DFT results

formula & space group & case & functional & remark & result & experimental value \\
\hline
SmNiGa2 & Cmmm, No. 65 & - & r²SCAN & - & interband ε2 (3 eV) 8.6; interband ε2 (5 eV) 9.5 & - \\
Cs3Tb2DyS6 & C2/m, No. 12 & V_Cs defect, 4g site at (0, 0.33, 0), under growth conditions most favorable to the defect & r2SCAN+rVV10 with HSE06 band edges & further charges may be stable & formation energy with Fermi level at valence band top (charge 0) 1.15 eV; formation energy with Fermi level at valence band top (charge -1) 1.50 eV & - \\
C12H18ClIrO & P-1, No. 2 & - & r2SCAN+rVV10 & - & theoretical least direct gap 3.03 eV; theoretical band gap with spin-orbit coupling 2.98 eV & - \\
GaV4Te4Se4 & F-43m, No. 216 & - & r²SCAN & - & gap slope with pressure 9.2 meV/GPa; theoretical gap slope with log volume -0.48 eV; log moment slope with log volume 0.47; hydrostatic bulk modulus 52.2 GPa & - \\
NaSn2As2 & R-3m & - & G₀W₀@r2SCAN & - & lifetime of electrons at 2 eV by G0W0 11.4 fs; inelastic mean free path of electrons at 2 eV by G0W0 6.0 nm; inelastic mean free path of electrons at 5 eV by G0W0 1.7 nm; lifetime of holes at 2 eV by G0W0 3.4 fs; inelastic mean free path of holes at 2 eV by G0W0 1.8 nm & - \\
Eu2CN2Cl2(100) surface & C2/m, No. 12 & 9.4 Å slab & HSE06 & doubtful: it includes the strain energy of another functional's geometry & surface energy 0.72 J/m2 & - \\
Sr2CaMg9 & R-3m, No. 166 & - & r²SCAN & - & permittivity at 633 nm (ε1) -13; permittivity at 633 nm (ε2) 11 & - \\
Pb5S3Te2 & I-4m2, No. 119 & - & r²SCAN & - & energy of formation -0.39 eV/atom & - \\
Ba2SnSbP & P21/m & electrons & HSE06 + spin-orbit coupling & - & Seebeck coefficient at 300 K (doping 1e+18 per cm³) -324 μV/K; Seebeck coefficient at 300 K (doping 1e+19 per cm³) -153 μV/K; Seebeck coefficient at 300 K (doping 1e+20 per cm³) -46 μV/K & - \\
RbSc4TaB8O2 & R-3m & - & r2SCAN+rVV10 & - & share of the equilibrium shape on its main form of face 79 %; elongation of the equilibrium shape 1; sphericity of the equilibrium shape 0.50; formation energy of a 5 nm particle -1.290 eV per atom & - \\
LiMg2CoFeS5 & C2, No. 5 & - & r²SCAN & - & energy of formation -1.10 eV/atom & - \\
CaMg2Sb2 & P-3m1, No. 164 & temperature: 300, grain: 50 & r²SCAN & - & lattice thermal conductivity in its best direction at 300 K by the Boltzmann equation in r2SCAN 5.63 W/(m K); mean lattice thermal conductivity with one isotope of each element at 300 K by the Boltzmann equation in r2SCAN 5.47 W/(m K); share of the heat-carrying phonons' scattering that is by four-phonon collisions at 300 K by the Boltzmann equation in r2SCAN 7.0 %; free path beyond which half of the heat is carried at 300 K by the Boltzmann equation in r2SCAN 44.1 nm; lattice thermal conductivity along a at 300 K by the Boltzmann equation in r2SCAN 5.63 W/(m K); lattice thermal conductivity along b at 300 K by the Boltzmann equation in r2SCAN 5.63 W/(m K) & thermal conductivity 4.55 W/(m K) (polycrystal, 295 K, laser flash) \\
Co2MnGa(100) [Fm-3m] on NaInS2(10-14) [R-3m] & - & - & r2SCAN+rVV10 & - & shortest distance across 2.18 Å; interface dipole 0.75 eV & - \\
LiPb2InI6 & R3, No. 146 & - & r2SCAN+rVV10 & - & energy above hull 55 meV/atom; cohesive energy 2.68 eV/atom; density 5.33 g/cm³; formation energy with spin-orbit coupling -0.704 eV/atom & - \\
Zn2Al2O5 & C2/m & - & r²SCAN & - & net moment 0.00 μB/atom & - \\
Ga2AlP3 & I-4m2, No. 119 & -0.75% biaxial strain parallel to (001) & PET-OMat-S (machine-learned potential) & - & volume 20.7 Å³/atom & - \\
monoclinic hafnia & - & nearest-neighbor Ti_Hf–N_i pair & HSE06 & Ti_Hf–N_i(-3) can rearrange into a lower defect; Ti_Hf–N_i can rearrange into a lower defect & net spin moment (charge -3) 0 μB & - \\
CH6MnN10 & P2_1/c, No. 14 & - & r2SCAN+rVV10 & - & electron mass (at 5° from c) 1.7 m_e; electron mass (at 5° from the normal to the bc plane) 2.8 m_e; electron mass (along b) 4.3 m_e & - \\
ZrSn2 & Fddd, No. 70 & - & r²SCAN & - & ratio of the second-greatest to the greatest of the three principal plasma energies 0.97; share of sunlight that a flat surface absorbs 43 %; plasmonic quality −ε1/ε2 at 1550 nm 0.24; reflectance at 1550 nm 68 %; contrast of the reflectance between polarisations at 1550 nm 9 points & - \\
Na2BeGeTe4 & I-4, No. 82 & - & r2SCAN+rVV10 & - & field gradient Vzz (Be) 0.22 ×10²¹ V/m²; field gradient's asymmetry (Be) 0.00; quadrupole coupling size (Be) 0.276 MHz; highest NQR line (Be) 0.138 MHz; field gradient Vzz (Ge) 2.00 ×10²¹ V/m²; field gradient's asymmetry (Ge) 0.00 & - \\
cubic Y2O3 & Ia-3 & - & r²SCAN & - & electron Frohlich coupling 1.93; electron polaron binding 145 meV; electron polaron mass 0.81 m_e; hole Frohlich coupling 5.88; mean longitudinal polar phonon 73 meV & - \\
Ge4SiS6 & Cc, No. 9 & - & r2SCAN+rVV10 & - & volume 23.7 Å³/atom & - \\
RbNaMg2P2 & P4mm & - & r2SCAN+D4 & without LO-TO splitting & top optical phonon 356 cm-1 & - \\
Na2LiAlP2 & Cmce, No. 64 & - & r²SCAN & - & energy above hull 0.0 meV/atom; cohesive energy 3.13 eV/atom; density 2.09 g/cm³ & - \\
Pb2Cd6Se5Te3 & P1 & - & HSE06 & - & lattice constant a 4.478 Å; lattice constant b 8.484 Å; lattice constant c 14.64 Å & - \\
P41212 Ti5Si4(100) on I41/amd LuVO4(100) & - & - & r2SCAN+rVV10 with HSE06 band edges & this method failed a lab check: a barrier's change between two metals on one substrate & electron barrier 0.50 eV; hole barrier 3.92 eV & - \\
BaPtTe & P63/mmc & at 300 K & r2SCAN+rVV10 & - & frequency below which heat is carried in 100 nm grains (50%) 44 cm-1; frequency below which heat is carried in 100 nm grains (90%) 79 cm-1 & - \\
Mg2GeSiO6 & Cc, No. 9 & -1.2% strain applied along the [001] axis & r²SCAN & - & theoretical smallest direct gap 4.261 eV & - \\
Y2SiO4(CO3) & P-1, No. 2 & free holes & HSE06 + spin-orbit coupling & The holes are so heavy that they may hop rather than move in bands, which the calculation assumes & Seebeck coefficient at 900 K (doping 1e+18 per cm³) 797 μV/K; Seebeck coefficient at 900 K (doping 1e+19 per cm³) 599 μV/K; Seebeck coefficient at 900 K (doping 1e+20 per cm³) 400 μV/K; Seebeck coefficient at 900 K (doping 1e+21 per cm³) 197 μV/K & - \\
Y2Pt4ZnSi3 & P-4m2, No. 115 & - & r²SCAN & metallic, and in good metals electrons carry most of the heat & bulk over shear modulus 4.69; longitudinal sound speed 4.40 km/s; transverse sound speed 1.79 km/s; mean sound speed 2.03 km/s; Debye temperature 233 K; minimum lattice thermal conductivity 0.66 W/(m K) & - \\
fergusonite gadolinium tantalate(11-1) surface & C2/c, No. 15 & top layer O, then Gd, from the bulk band edges & HSE06 & - & surface electron affinity 0.83 eV & - \\
iridium(III) bromide (IrBr3) & C2/m, No. 12 & - & r2SCAN+rVV10 & - & mean phonon frequency (Ir) 150 cm-1; mean phonon frequency (Br) 148 cm-1 & - \\